DFT results

At the r²SCAN and PBEsol+U level, LuRu3O9 (P21/m) (remark: has imaginary modes) shows an electronic part of the relative permittivity (εel) of 19.4, an optical refractive index of 4.40, a refractive index anisotropy (Δn) of 1.408, a normal-incidence reflectivity from ε∞ of 0.396, a clamped-ion polarisability of 30.1 Å³ per formula unit and a max. polar LO freq. of 762 cm⁻¹.
According to r²SCAN, Ca2Rh2Ag (C2/m) has a cell length a of 7.012 Å, a b lattice parameter of 8.626 Å, a unit cell dimension c of 4.583 Å, a density of 6.229 g/cm^3, an average nearest-neighbor distance ⟨dNN⟩ of 2.708 Å and a mean interatomic distance between rhodium and its 10 nearest neighbouring atoms of 2.910 Å.
At the r²SCAN level, Rb2CuAgH4 (Fddd) shows a r2SCAN band gap without spin-orbit coupling of 1.90 eV.
At the r²SCAN level, K3PH6 (Cmc21) shows a r2SCAN band gap without spin-orbit coupling of 3.12 eV.
According to r²SCAN with HSE06 band edges, Be on the Ga site (Be_Ga) in wurtzite gallium(III) nitride (P63mc) (at the chemical potential limit most favorable to the defect) has a defect formation energy with EF halfway between the VBM and CBM of 1.32 eV.
At the r²SCAN+U level, LiCuMg3Ni3O8 (R-3m) shows a density of 5.12 g/cm^3 and an energy relative to competing phases of 19 meV/atom.
At the HSE06+D3 level, UW2Se6 (Cm) shows a calculated band-gap energy of 0.28 eV.
According to r²SCAN, silver titanyl phosphate (AgTiO(PO4)) (C2/c) has an average Bader charge of Ag of 0.76 e, an average Bader charge of Ti of 2.41 e, an average Bader charge of P of 3.88 e and an average Bader charge of O of -1.41 e.
At the r²SCAN level, Yb2Zn(SO4)2(TeO3)2 (P-1) shows a calculated dE_g^dir/d ln V of 0.87 eV, a fractional change in magnetic moment per fractional change in volume of 0.01 and a bulk modulus of elasticity of 36.8 GPa.
At the a hydrogen-like model (on r²SCAN+rVV10's band mass) level, Li on the Zn site (Li_Zn) in ordered Hg0.25Zn0.75Te (Pmn21) (remark: a hydrogen-like estimate) shows an ionisation energy of the defect's deepest level with respect to the closer band edge of 0.05 eV and an energy of the defect's acceptor level (E_VBM = 0) of 0.05 eV.
At the r²SCAN level, ZrBeGe (P63/mmc) shows an unscreened Drude plasma energy of 2.57 eV, a lowest plasmon energy ħω_pl of 17.97 eV, a total solar absorptance of an opaque surface of 46 %, a luminous transmittance T_lum for a 10 nm thin film of 24 %, a spectral width of the hyperbolic regime of 0.00 eV and a ⟨ε2^inter⟩ (800–2500 nm) of 35.
According to LDA, Nb3In (Pm-3n) (ε_biax = -1% in the (110) plane) has a cell volume per atom of 17.9 Å³ per atom. As measured, unstrained Nb3In (Pm-3n) has a volume of 18.64 Å³/atom (diffraction).
According to r²SCAN+rVV10, SbBO3 (C2/c) has a nearest-neighbour B–O distance of 1.36 Å and a nearest-neighbour Sb–O distance of 1.97 Å.
According to r²SCAN, a neutral Ti vacancy (V_Ti) (site 2 of 3) in Ti5C3P2 (R-3m) (cell size N_atoms = 40) has an average DOS within approximately ±0.4 eV of the Fermi level of 0.383 states/eV per atom.
At the r²SCAN + SOC level, C28H10F10 (P-1) shows a hole-band spin splitting of 0.00 meV, a linear-in-k valence-band spin-splitting parameter of 0.00 eV Å, a conduction-electron spin splitting of 0.00 meV and a k-linear conduction-band spin-splitting coefficient of 0.00 eV Å.
According to HSE06, Cs2AuInH6 (Cm) has a cell volume per atom of 23.3 Å³ per atom.
At the r²SCAN level, V2WP3 (Pmc21) (remark: metallic, and in good metals electrons carry most of the heat) shows a B/G of 1.48, a longitudinal wave speed cL of 6.56 km/s, a transverse sound velocity of 3.91 km/s, an average speed of sound of 4.33 km/s, a θ_Debye of 539 K and a minimum lattice thermal conductivity κ_min of 1.4 W/(m·K).
At the HSE06 level, M'-type gadolinium tantalate shows a net spin moment of 1.17 Bohr magnetons per atom. When GdTaO4 (C2/c) is measured, the saturation moment per atom is 1.147 μB (powder, saturating magnetisation at 2 K and 9 T).
According to PBEsol, CuZnHgBTe4 (I-4) has a hole conductivity effective mass (directional harmonic mean) of 0.126 mₑ.
At the HSE06 level, Zr on the Ge site (Zr_Ge) in ordered GeSe0.75S0.25 (P-1) (2i Wyckoff site with reduced coordinates (0.24, 0.62, 0.62)) (remark: further charges may be stable) shows an emission bandwidth at 300 K for electron capture by a center of charge +2 of 0.25 eV.
At the r²SCAN+rVV10 level, Ti2Pt2GeSi (R3m) shows a formation enthalpy of -1.01 eV atom⁻¹.
At the r²SCAN+rVV10 level, AgAu3S2 (R-3m) shows an average QTAIM atomic volume of Ag of 19.5 Å3, an average QTAIM atomic volume of Au of 25.8 Å3 and an average QTAIM atomic volume of S of 19.6 Å3.
At the r²SCAN+rVV10 level, Fm-3m Au(100) on R-3m CuAlO2(01-12) (remark: this method failed a lab check: work of separation) shows a work of separation of 1.06 J m⁻².
At the HSE06 level, a (101) slab of La2Ta2O5Se2 (I4/mmm) (thickness t = 12.0 Å) (remark: doubtful: it includes the strain energy of another functional's geometry) shows a surface energy γ of 0.84 J m⁻².